Within PET-OMAD-S (machine-learned potential), NbVN₂ (space group P-6m2) is found to have a volume per atom of 9.6 Å³/atom. Within r²SCAN+rVV10, from the optical spectrum, Zr₂InC MAX phase (space group P6₃/mmc) is found to have a plasma frequency of the conduction electrons of 3.86 eV. NaCl-type KBr was studied in HSEsol, where its calculated smallest direct gap equals 5.52 eV, its ρ_calc equals 2.81 g/cm3 and its decomposition energy (negative if stable) equals -294 meV per atom. When it is measured, the band gap is 7.4 eV (rock salt, mostly low-temperature values) and the density is 2.75 g/cm³ (cubic, specific gravity). Within PBE, PbHg₂Se₂Cl₂ (space group I2₁2₁2₁) is found to have a net magnetization of 0.00 Bohr magnetons per atom. CdI₂ (space group R-3m) was studied in HSE06, where its calculated direct band gap equals 3.112 eV. Experimentally, CdI2 (P63mc) has a smallest direct gap of 3.8 eV (at an unstated temperature, by optical reflectivity, on a single crystal). Sb_Ta in TiTaNb₂N₄ (space group P3m1) (sublattice concentration 1/4) was studied in PBE, where its D(E) averaged from about 0.4 eV below to about 0.4 eV above EF equals 0.321 states/eV per atom. Within VASP (PBEsol), ZnTe grown in a hydrogen ambient (10^−1 bar, 850 °C, anion share 1) with Ag at a doping level of 10^16 cm⁻³ and given a post-growth anneal at 500 °C is found to have a log10 of the free hole concentration p in cm⁻³ of 19.19, an acceptor level measured from the valence-band edge of 0.0579 eV, a log10 of the number of compensating elementary charges per cm³ of 13.92 and a thermodynamic supersaturation of -1.27 eV. SnS (space group P2₁3) was studied in r2SCAN, where its net magnetization equals 0.00 Bohr magnetons per atom. Within r2SCAN, DyOs₃B₂ (space group P6/mmm) (remark: 4f moments left out) is found to have a net magnetization of 0.00 Bohr magnetons per atom. Within PET-MAD-S 1.6 (machine-learned potential), Ba (space group I4/mmm) is found to have a volume per atom of 63.0 Å³/atom. In experiments on Ba (Im-3m), the volume is 63.44 Å³/atom (300 K, diffraction). Within r2SCAN, K4V2O7 (space group C2) is found to have a net magnetization of 0.00 Bohr magnetons per atom. Within PBE, neutral Hᵢ in W (relative to the pure elements, supercell of 32 atoms) (remark: doubtful: it includes the strain energy of another functional's geometry) is found to have a formation energy of 1.00 eV. Within GLLB-SC, Mg₂ZnO₃ (space group I4/mmm) (-1.6% (001) biaxial strain) is found to have a calculated band-gap energy of 4.45 eV. Within r²SCAN+rVV10, HgCdTe2 (space group Pbam) is found to have a shear modulus μ of 11.5 GPa and a Young's modulus of elasticity of 30.3 GPa. Within HSE06, NaAsF₆ (space group R3) is found to have a calculated smallest direct gap of 8.34 eV. Within PET-OMat-S (machine-learned potential), W₅Ti₃ (space group R32) is found to have a lowest optical phonon frequency at Γ (imaginary shown as negative) of 99.13 cm-1. Ba4SnPbO8 (space group P2/m) was studied in PBE, where its ε(0) equals 19.9. ScOBr (space group Cmcm) was studied in HSE06, where its calculated band-gap energy equals 4.74 eV. BaHgO2 (space group R-3m) (-1% biaxial strain in the (0001) plane) was studied in SCAN, where its calculated direct band gap equals 3.064 eV. T′-phase Nd₂CuO₄ was studied in r2SCAN, where its ρ_calc equals 7.23 g/cm3 and its decomposition energy (negative if stable) equals -19 meV per atom. Experiment gives it a density of 7.3 g/cm³ (tetragonal). Within the learned potential PET-MAD, at its own relaxed structure and not DFT's, Th₃RuRhAs₃ (space group P3m1) is found to have a mean atomic volume of the MLFF-optimized structure of 23.99 Å³/atom, a MLIP formation energy (MLIP-relaxed structures) of -1.118 eV/atom and a MLIP energy above competing phases (MLIP-relaxed structures) of 159 meV per atom. Within r2SCAN, FeCoPt (space group P-3m1) is found to have a formation energy from the elements of -0.13 eV/atom. Within vdW-DF, a two-dimensional crystal of MoSeTe (two monolayers stacked with a 180° twist, tellurium above selenium) (remark: doubtful) is found to have an EA of 5.40 eV. alpha-quartz SiO2 (space group P3121) (+2% biaxial strain in the (0001) plane, other dimensions held) was studied in PBEsol, where its electron effective mass equals 0.51 m0. When SiO2 (amorphous) is measured, the electron mass is 0.5 m_e (film, tunnelling effective mass, thermally grown thin oxide, Fowler-Nordheim tunnelling). Within r2SCAN, HfIr₂ (space group P6₃/mmc) is found to have a net magnetization of 0.00 Bohr magnetons per atom. MnAg₄ (space group P-3m1) was studied in r2SCAN, where its ρ_calc equals 9.48 g/cm3, its atomization energy per atom equals 2.90 eV/atom and its electronic density of states at the Fermi level N(EF) equals 0.31 per eV per atom. TiGeO₄ (space group Cmmm) was studied in PBEsol, where its G_Hill equals 122.7 GPa, its isotropic Young's modulus in the Voigt–Reuss–Hill (VRH) scheme equals 311.9 GPa, its ν_VRH equals 0.271, its polycrystalline P-wave velocity equals 8.699 km s⁻¹, its aggregate shear-wave velocity VS equals 4.874 km s⁻¹ and its Debye temperature from elastic constants equals 752.5 K. Within LDA, CrF₃ (space group R-3c) is found to have a calculated widest DOS gap near the Fermi level EF of 0.845 eV and a calculated E_LUMO − E_HOMO of 0.845 eV. Within PBE, VWCN (space group R3m) is found to have a D(E) averaged from about 0.2 eV below to about 0.2 eV above EF of 0.440 states/eV per atom and a mean Fermi velocity ⟨vF⟩ of 4.536 10⁵ m/s. layered LiRhO₂ (+1.6% uniaxial strain parallel to [11-20]) was studied in PBEsol, where its lowest optical phonon frequency at Γ (imaginary shown as negative) equals 112.9 cm-1. Within r²SCAN+rVV10, CaGdAgS₃ (space group C2/m) is found to have a ρ_calc of 5.03 g/cm3 and a decomposition energy (negative if stable) of 27 meV per atom. Within PET-OMAD, anharmonic (SCPH), on a structure that the potential relaxed and DFT didn't, MgNbNi₂Sb₂ (space group P-4m2) (temperature: 300) is found to have a lowest static phonon frequency in the supercell at 300 K (SCPH, machine-learned potential) of 58 cm-1, a SCPH static frequency of the lowest cell-doubling phonon at 300 K with an MLIP of 61 cm-1, a SCPH anharmonicity score at 300 K computed with a machine-learned interatomic potential of 0.20, a F_vib(300 K, SCPH, MLIP) of -16.8 meV per atom and a dynamical stabilization temperature (SCPH, machine-learned potential) of 0.0 K.